DFT results

YNiPb intermetallic in P6_3mc, (10-13) slab, no spin; r2SCAN meta-GGA; surface energy per unit area 1.10 J m⁻²
CsTl2MnCl5 (cesium thallium manganese chloride) in I4/mcm; r²SCAN+U+rVV10; effective mass of electrons in the (001) plane 0.69 m_0; electron effective mass along [001] 1.6 m_0
CsNpCuS3 in Cmcm; DFT (PBEsol); atomic volume 24.9 Å³ per atom [experiment: volume = 25.55 Å³/atom (100 K, diffraction)]
Ge25Si22Se53 glass; r²SCAN with HSE06's shift (remark: a learned potential made the glass); n at 1550 nm 2.818
KCuHfSe3 (potassium copper hafnium selenide) in Cmcm; r2SCAN meta-GGA; E_form -1.30 eV atom⁻¹
NaBiHf2O6 (sodium bismuth hafnium oxide) in R3; HSE03+SOC; lowest optical-branch frequency at the BZ center (negative for an imaginary mode) 88.39 1/cm
KSbBr6 in P4_2/m; r²SCAN+rVV10; atomic volume 34.6 Å³ per atom
CClF3 in Cmc21, at 4.5 GPa; DD-r²SCANH; computed energy gap 11.71 eV
GdSI in Pmmn; r²SCAN+rVV10; mean on-site force constant Φ_ii of Gd 132 N/m; mean on-site force constant Φ_ii of S 109 N/m; mean on-site force constant Φ_ii of I 52 N/m
In4B2N3As3 in P3m1; r2SCAN meta-GGA; E_form 0.30 eV atom⁻¹
InZrTe2 (indium zirconium telluride) in R3m; r²SCAN+rVV10; spectral width of the indefinite-permittivity range 0.00 eV; average interband ε₂ between 800 and 2500 nm 18
Cs2Li2TiO4 (cesium lithium titanium oxide) in P-1; HSE06 hybrid DFT; computed E_g^dir 5.71 eV; computed band-gap energy (incl. SOC) 5.58 eV